Computed values

At the r2SCAN level, In2O3 [Pbcn] shows an rms vibrational amplitude of In in the a direction at 298 K of 0.066 Å, a root-mean-square displacement of indium atoms along b at 298 K of 0.063 Å, a root mean square atomic displacement (In, ∥ c, 298 K) of 0.064 Å, an rms vibrational amplitude of O in the a direction at 298 K of 0.075 Å, a root-mean-square displacement of oxygen atoms along b at 298 K of 0.072 Å and a root mean square atomic displacement (O, ∥ c, 298 K) of 0.074 Å.

At the r2SCAN with HSE06 band edges level, a F-on-O substitution (F_O) in ZnMo2O7 [P21] (site 2a at 0.25 0.79 0.41) shows a PL band width W(300 K) for hole capture by the 0 state of 0.64 eV.

At the r2SCAN+rVV10 level, BaSb2Te4 [Cmcm] shows a heat of formation of -0.63 eV per atom.

According to r2SCAN with HSE06 band edges, the crystalline Ta3NbN4/a-ZrO2 interface (remark: a learned potential made the glass; doubtful) has a barrier height ΦBp of 3.315 eV.

At the r2SCAN level, Cr3Ga [Pm-3n] shows a direction-averaged coefficient of linear thermal expansion (CLTE) at 300 K of 14.3 ppm/°C, a mean coefficient of linear thermal expansion from 300 to 1000 K of 15.0 ppm/°C, a full-QHA average linear expansion coefficient α at 300 K of 15.2 ppm/°C, a mode-averaged Grüneisen parameter ⟨γ⟩ at T = 300 K of 1.42, a thermal pressure coefficient at 300 K of 3.9 MPa/K and a zero-point lattice expansion ΔV/V of 0.61 % of volume.

According to BEEF-vdW, with its ensemble's spread, L12 ScPt3 has a heat of formation of -1.03 eV per atom. Experimentally, ScPt3 (Pm-3m) has a formation enthalpy of -380 kJ/mol.

According to r2SCAN, EuSi(PO4)2 [C2/m] has a Vzz(P) of -2.81 ×10²¹ V/m² and a P-site field-gradient asymmetry parameter of 0.01.

At the r2SCAN level, TiPdIn [P63/mmc] shows a Fermi-level DOS projected onto Ti 3d orbitals (per eV per Ti atom) of 1.21, a Fermi-level DOS projected onto Pd 4d orbitals (per eV per Pd atom) of 0.20, a Fermi-level DOS projected onto In 5s orbitals (per eV per In atom) of 0.029 and a Fermi-level DOS projected onto In 5p orbitals (per eV per In atom) of 0.29.

According to r2SCAN, Sc3Rh7P4 [C2/m] has a perceptual lightness L* of 77, a CIELAB a* of -1, a b* coordinate in CIELAB colour space of 4 and a CIELAB chroma of 4.

At the r2SCAN+rVV10 level, ordered Mg0.5Hg0.5Te [P3m1] shows an elastic stiffness constant C11 of 59.1 GPa, an elastic stiffness constant C12 of 35.1 GPa, an elastic stiffness constant C13 of 27.1 GPa, an elastic stiffness constant C33 of 67.0 GPa, an elastic stiffness constant C44 of 10.3 GPa and an elastic stiffness constant C14 of 0.2 GPa.

According to r2SCAN, chromium(III) sulfide [P-31c] has a Cr–S nearest-neighbor distance of 2.38 Å.

According to DD-RSH-CAM, O vacancy in rutile TiO2 [P42/mnm] (remark: further charges may be stable) has a double donor level (2+/+) above Ev of 3.28 eV.

At the r2SCAN with HSE06 band edges level, interstitial Si (Si_i) in BaSiN2 [Cmce] (remark: further charges may be stable) shows a zero-phonon transition energy for hole capture by the q = 0 defect of 2.58 eV, a relaxation energy for hole capture in charge state 0 of 0.56 eV, a PL band maximum ħω_max for radiative capture of a VBM hole in charge state 0 of 2.02 eV and a PL band width W(300 K) for hole capture by the 0 state of 0.49 eV.

According to r2SCAN, a (0001) slab of Au2AgZn4 [R-3m] (20.7 Å film) has a mean nearest-neighbour (NN) spacing of 2.592 Å, an extent of the slab's atomic coordinates along the surface normal of 18.93 Å and a shortest interatomic contact of 2.534 Å.

According to r2SCAN, Sc3Fe2Si3 [Cmcm] has a bulk elastic modulus of 110 GPa.

According to r2SCAN+rVV10, Cd(CH4N2S)2(SCN)2·2H2O [P-1] has a hole effective mass at 16° from [10−1] of 3.7 m₀, a hole effective mass at 16° from [1−10] of 7.5 m₀ and a hole effective mass at 15° from [110] of 24 m₀.